DFT results

[DFT-LDA] anorpiment (As2S3) [P-1]: cell volume per atom = 22 A^3/atom; vs experiment: volume 24.42 Å³/atom (diffraction)
[DFT-LDA] Sc4TiO8 [Amm2]: cell volume per atom = 12 A^3/atom
[HSE06 hybrid DFT] MgHfZnGa [Pmmm]: cell volume per atom = 18 A^3/atom
[r2SCAN meta-GGA] orthorhombic LiBa6Ru2Nb8O30 [Amm2]: cell volume per atom = 14 A^3/atom
[DFT-LDA] trigonal Ti3CN2 [P-3m1]: cell volume per atom = 9 A^3/atom
[r2SCAN meta-GGA] tetragonal Pu5AgHg2 [I4/mcm]: cell volume per atom = 27 A^3/atom
[DFT-LDA] beta-PdCu, biaxial ε_∥ = -1%, (111) plane: cell volume per atom = 12 A^3/atom; vs experiment: unstrained PdCu (Pm-3m): volume 13.34 Å³/atom (diffraction)
[r2SCAN meta-GGA] TaVC2 [R-3m]: cell volume per atom = 10 A^3/atom
[LAK] cubic CsBaH3 [Pm-3m]: cell volume per atom = 28 A^3/atom
[r2SCAN meta-GGA] tetragonal Hf2TaSn [P4/mmm]: cell volume per atom = 21 A^3/atom
[r2SCAN+rVV10] triclinic C8H17N5O2 [P-1]: cell volume per atom = 8 A^3/atom
[r2SCAN meta-GGA] monoclinic Y4Si2C [C2/m]: cell volume per atom = 22 A^3/atom
[r2SCAN meta-GGA] Co6GaB2 [Immm]: cell volume per atom = 10 A^3/atom
[PET-MAD-S 1.6 (machine-learned potential)] orthorhombic SiC [Imm2]: cell volume per atom = 11 A^3/atom; vs experiment: SiC (27-layer polytype, R3m): volume 10.34 Å³/atom (diffraction)
[r2SCAN+rVV10] monoclinic Sn2SCl2 [P21/m]: cell volume per atom = 28 A^3/atom
[r2SCAN meta-GGA] hexagonal CeGa2 [P6/mmm]: cell volume per atom = 23 A^3/atom
[r2SCAN meta-GGA] tetragonal Ti3AuZn2 [P4/mmm]: cell volume per atom = 16 A^3/atom
[BLYP] CsCl-type RhGa: cell volume per atom = 15 A^3/atom; vs experiment: volume 13.55 Å³/atom (diffraction)
[r2SCAN+SOC] rhombohedral ordered InP0.5Sb0.5 [R3m]: cell volume per atom = 30 A^3/atom
[r2SCAN meta-GGA] tetragonal AgCu8 [I4/mmm], biaxial ε_∥ = +0.8%, (001) plane: cell volume per atom = 12 A^3/atom
[rVV10] orthorhombic C2N2S [Pbca]: cell volume per atom = 17 A^3/atom; vs experiment: volume 18.88 Å³/atom (diffraction)
[DFT (PBEsol)] tetragonal Hf4Fe [I4/m], at a pressure of 6 GPa: cell volume per atom = 18 A^3/atom
[PBEsol+D3(BJ)] rhombohedral CsKRbBiF6 [R3]: cell volume per atom = 20 A^3/atom
[CAM-B3LYP] tetragonal AgBiF4 [I41/amd], biaxial ε_∥ = +2.4%, (001) plane: cell volume per atom = 16 A^3/atom